Simulation summary

Within r2SCAN, HgGa4As4S (space group R3m) (remark: without LO-TO splitting) is found to have a highest-frequency Γ mode without LO–TO splitting of 356 cm-1.
Within r2SCAN+rVV10, UO2Br (space group Cmcm) (remark: without LO-TO splitting) is found to have a highest-frequency Γ mode without LO–TO splitting of 599 cm-1.
Within r2SCAN, ordered K1.5Na0.5WO4 (space group C2/c) (remark: without LO-TO splitting) is found to have a highest-frequency Γ mode without LO–TO splitting of 951 cm-1.
C1 Co3 Cu1 La1 (space group P6/mmm) was studied in MACE-MPA-0 (machine-learned potential) (remark: without LO-TO splitting), where its highest-frequency Γ mode without LO–TO splitting equals 534 cm-1.
Within PBEsol, Zn4Sn3GeN8 (space group P1) (at 5 GPa) (remark: without LO-TO splitting) is found to have a highest-frequency Γ mode without LO–TO splitting of 712 cm-1.
Within r2SCAN, Al1 P1 S2 Se2 (space group P1) (remark: without LO-TO splitting) is found to have a highest-frequency Γ mode without LO–TO splitting of 522 cm-1.
Within PBEsol, Pd1 Si3 Ti4 (space group P4/mmm) (remark: without LO-TO splitting) is found to have a highest-frequency Γ mode without LO–TO splitting of 350 cm-1.
Within SevenNet-l3i5 (machine-learned potential), V6NiSi (space group Pm-3) (remark: without LO-TO splitting) is found to have a highest-frequency Γ mode without LO–TO splitting of 324 cm-1.
Within PET-MAD-S 1.6 (machine-learned potential), Ag5 Cu1 (space group P-3m1) (remark: without LO-TO splitting) is found to have a highest-frequency Γ mode without LO–TO splitting of 194 cm-1.
SnS2 (tin(IV) sulfide) (space group Fd-3m) (uniaxial [001] strain of -3.6%) was studied in PBEsol (remark: without LO-TO splitting), where its highest-frequency Γ mode without LO–TO splitting equals 320 cm-1. Measurements on unstrained SnS2 (P-3m1) find a highest zone-centre phonon of 339 cm⁻¹ (single crystal, room-temperature far-infrared reflectivity).
Within r2SCAN, stannite CuZn2GaSe4 (remark: without LO-TO splitting) is found to have a highest-frequency Γ mode without LO–TO splitting of 242 cm-1.
B1 Dy1 Pt3 (space group P4mm) was studied in r2SCAN (remark: without LO-TO splitting), where its highest-frequency Γ mode without LO–TO splitting equals 618 cm-1.